First-principles data

PBEsol+DMFT run on W-Co compound W8Co [I4/mmm, No. 139], on the lattice of V8Co finished: γ = 25.884 mJ/(mol K²)
r2SCAN run on V-Ni-Al compound VNi9Al2 [P4/mmm, No. 123] finished: distance to the convex hull = 0.0 meV atom⁻¹, cohesive energy (E_coh) = 4.85 eV/atom, density of states at the Fermi energy = 0.50 per eV per atom, unrenormalized Sommerfeld coefficient γ0 = 14.2 mJ/(mol K²), mass per unit volume = 8.04 g/cm3
r2SCAN run on NpAsSe [P21/m, No. 11] finished: distance to the convex hull = 0.0 meV atom⁻¹, cohesive energy (E_coh) = 4.76 eV/atom, density of states at the Fermi energy = 0.06 per eV per atom, unrenormalized Sommerfeld coefficient γ0 = 0.39 mJ/(mol K²), mass per unit volume = 9.15 g/cm3, ΔEf with SOC = -1.450 eV/atom
r2SCAN run on HfSiO4 [I41/amd] finished: orientation-averaged linear thermal expansion coefficient αL(300 K) = 2.881 10⁻⁶/K, Grüneisen constant γ at 300 K = 0.812, isobaric heat capacity at 300 K = 99.42 J/(mol K), entropy at 298.15 K = 88.38 J/(mol K); vs lab value: linear thermal expansion coefficient = 3.6 10⁻⁶/K (298 to 1573 K, XRD)
r2SCAN run on Hf-Pd-In compound Hf3Pd12In [P4/mmm, No. 123] finished: distance to the convex hull = 0.0 meV atom⁻¹, cohesive energy (E_coh) = 5.23 eV/atom, density of states at the Fermi energy = 0.13 per eV per atom, unrenormalized Sommerfeld coefficient γ0 = 5.0 mJ/(mol K²), mass per unit volume = 12.64 g/cm3, ΔEf with SOC = -0.809 eV/atom
PBEsol+DMFT run on WRu3Si2 [P4/mmm] finished: γ = 5.172 mJ/(mol K²)
PBEsol+DMFT run on niobium tungsten boride NbWB [Cmcm, No. 63], (001) facet, 4.7 Å film finished: γ = 2.829 mJ/(mol K²)
r2SCAN run on Sc-In-Al compound Sc4In5Al2 [P2/m, No. 10] finished: distance to the convex hull = 21 meV atom⁻¹, cohesive energy (E_coh) = 3.69 eV/atom, density of states at the Fermi energy = 0.45 per eV per atom, unrenormalized Sommerfeld coefficient γ0 = 11.8 mJ/(mol K²), mass per unit volume = 5.66 g/cm3
r2SCAN run on Sr-Pd-Cu-In compound SrPdCuIn [R3m, No. 160] finished: distance to the convex hull = 83 meV atom⁻¹, cohesive energy (E_coh) = 3.50 eV/atom, density of states at the Fermi energy = 0.46 per eV per atom, unrenormalized Sommerfeld coefficient γ0 = 4.32 mJ/(mol K²), mass per unit volume = 6.49 g/cm3
r2SCAN run on manganese ruthenium phosphide MnRuP [Pnma, No. 62] finished: distance to the convex hull = 0.0 meV atom⁻¹, cohesive energy (E_coh) = 4.98 eV/atom, density of states at the Fermi energy = 0.05 per eV per atom, unrenormalized Sommerfeld coefficient γ0 = 0.39 mJ/(mol K²), mass per unit volume = 7.67 g/cm3
PBEsol+DMFT run on FeIrNi [I4mm] finished: γ = 31.86 mJ/(mol K²)
r2SCAN run on W4Pt5Cu [P4/mmm] finished: distance to the convex hull = 59 meV atom⁻¹, cohesive energy (E_coh) = 6.62 eV/atom, density of states at the Fermi energy = 0.57 per eV per atom, unrenormalized Sommerfeld coefficient γ0 = 13.4 mJ/(mol K²), mass per unit volume = 19.76 g/cm3, ΔEf with SOC = -0.190 eV/atom